DFT (r2SCAN) gives tetragonal NaBiF4 (sodium bismuth fluoride) (I41/amd) a formation energy of -2.7 eV per atom.

DFT-PBEsol predicts that zinc-blende aluminum nitride has a Poisson's ratio (Hill average) of 0.253, a longitudinal speed of sound in a polycrystal of 10.54 km/s, a transverse speed of sound in a polycrystal of 6.061 km/s and an elastic Debye temperature of 915.2 K. In the lab, AlN (P63mc) shows a Poisson's ratio of 0.25 (ceramic, 298 K). In the lab, AlN (hexagonal, P63mc) shows a Debye temperature of 950 K (from elastic constants, from polycrystalline elastic constants). In the lab, AlN (wurtzite, P63mc) shows a longitudinal speed of sound of 10127 m/s and a transverse speed of sound of 6.333 km/s.

r2SCAN+rVV10 gives monoclinic HgAlS2 (C2/m) a formation energy of -0.8 eV per atom.

HSE06+D3 predicts that SbClF2 (Cm) has a magnetic moment of 0.0 μB per atom.

r2SCAN+rVV10 gives rhombohedral ordered InSe0.5S0.5 (R3m) an electron effective mass of 0.15 electron masses.

DFT (r2SCAN) gives tetragonal hafnium dihydride (-0.8% biaxial strain parallel to (001)) a resistivity times mean free path, ρλ (in the basal plane) of 19.09 10⁻¹⁶ Ω m², a resistivity times mean free path, ρλ (along c) of 17.85 10⁻¹⁶ Ω m², an energy relative to the unstrained cell of 0.805 meV/atom and a mean in-plane stress, positive in tension of -1.710 GPa.

r2SCAN+rVV10 predicts that tetragonal Cu4O3 (I41/amd) has a density of 6.13 g/cm³, an energy above competing phases of 16 meV/atom and a cohesive energy of 4.24 eV/atom. Experimentally, it has a density of 6.04 g/cm³ (paramelaconite, tetragonal).

hybrid DFT (HSE06) predicts that KInSe2 (R-3m) has a computed least direct gap of 2.26 eV. Experiment gives KInSe2 (C2/c) a band gap of 2.71 eV (film, UV/visible spectroscopy).

DFT (r2SCAN) predicts that rhombohedral ordered Rb0.5Li0.5YO2 (R-3m) has a density of 4.76 g/cm³ and a cohesive energy of 5.74 eV/atom.

hybrid DFT (HSE06) predicts that monoclinic NbSeCl (C2/m) has a computed band gap of 0.0 eV.

hybrid DFT (HSE06) gives RbLuS2 (R-3m) a computed band gap of 3.3 eV. Experimentally, RbLuS2 (R-3m) has a band gap of 4.0 eV (doped, band edge in photoluminescence excitation).

r2SCAN+rVV10 gives orthorhombic Sr2NbO4 (Pbam) a density of 5.44 g/cm³, an energy above competing phases of 88 meV/atom and a cohesive energy of 6.19 eV/atom.

DFT (r2SCAN) predicts that orthorhombic BaCeNi2N2 (010) (Pmn21) has a work function of 2.0 eV.

DFT-PBEsol gives cubic Rb2NaMoF6 (Fm-3m) a largest atomic moment of 1.63 μB, a magnetisation of 0.00 T and a lead of parallel spins over the best other order of -1 meV per magnetic atom.

DFT (r2SCAN) gives a neutral O-site vacancy (VO) in dolomite-type CaSn(BO3)2 a change of the net moment by a vacancy of 0.00 μB.

PET-OMAD-S (machine-learned potential) gives C40 chromium disilicide a shear modulus (Hill average) of 142.0 GPa, a Young's modulus (Hill average) of 344.9 GPa, an elastic constant C11 of 402.4 GPa, an elastic constant C12 of 69.93 GPa, an elastic constant C13 of 121.5 GPa and an elastic constant C33 of 383.6 GPa. As measured, it has a shear modulus of 153.3 GPa (single crystal), a Young's modulus of 354.6 GPa (single crystal), a C11 of 372.2 GPa (single crystal), a C12 of 45.3 GPa (single crystal), a C13 of 82.6 GPa (single crystal) and a C33 of 385.2 GPa (single crystal).

r2SCAN+rVV10 predicts that rhombohedral InSnGeTe (R-3m) has a density of 5.61 g/cm³, an energy above competing phases of 13 meV/atom and a cohesive energy of 3.38 eV/atom.

DFT-PBEsol gives orthorhombic Y3Rh2Ge3 (Cmcm) a formation energy of -1.0 eV per atom.

PBE+D3 gives tetragonal ordered Ge0.5Sn0.5O (P4mm) (under an applied pressure of 2 GPa) a computed smallest direct gap of 1.711 eV.

DFT (r2SCAN) gives orthorhombic Na2SiAs2 (Ibam) a volume of 24 Å³ per atom.

r2SCAN+rVV10 predicts that Ca2Sn (Pnma) has an electron effective mass of 0.30 electron masses.

DFT (r2SCAN) gives tetragonal CaNi2Si2 (I4/mmm) a density of 4.69 g/cm³, a cohesive energy of 4.80 eV/atom and a states at Fermi level of 0.539 per eV per atom.

r2SCAN+rVV10 gives K2LaClF4 (P4/mmm) a formation energy of -3.6 eV per atom.

DFT (r2SCAN) gives C15 CaNi2 (Fd-3m) (remark: the magnetic order is undecided) a largest atomic moment of 0.25 μB, a magnetisation of 0.10 T, a size of the spin polarisation at Fermi level of 16 % and a lead of parallel spins over the best other order of 3 meV per magnetic atom.

r2SCAN+U predicts that KCuNiF6 (R-3m) has a formation energy of -2.2 eV per atom.

DFT (r2SCAN) predicts that orthorhombic LuOsSi (Pnma) has a volume of 17 Å³ per atom.

DFT-PBEsol gives trigonal InGaAlP3 (P3m1) (+2.4% uniaxial deformation along [0001]) a lattice constant a of 3.932 Å, a lattice constant c of 9.957 Å, a density of 3.792 g/cm³, a mean distance to the nearest neighbour of 2.408 Å, a shortest distance from Ga to its first shell of neighbours of 2.394 Å and a longest distance from Ga to its first shell of neighbours of 2.404 Å.

r2SCAN+rVV10 predicts that trigonal AgLaI (P-3m1) has a volume of 34 Å³ per atom.

DFT-PBE gives Yb2SbF7 (Cmcm) a formation energy of -3.1 eV per atom.

r2SCAN+U+rVV10 gives monoclinic PdCrCl6 (P2/c) a density of 3.40 g/cm³ and an energy above competing phases of 14 meV/atom.

r2SCAN+rVV10 predicts that rhombohedral PbHg2Br3Cl3 (R3) (gap: HSE06, wavelength: 589, thickness: 500) has a computed Kane energy of the transition across the least direct gap of 0.22 eV.

r2SCAN+rVV10 gives NaAuSe (Pnma) a Debye mean of the sound speeds of 1.18 km/s, a highest sound speed in any direction of 2.60 km/s, a lowest sound speed in any direction of 0.71 km/s, an acoustic impedance of a polycrystal of 15.1 MRayl and a least lattice thermal conductivity at 300 K by Cahill's model of 0.29 W/(m K).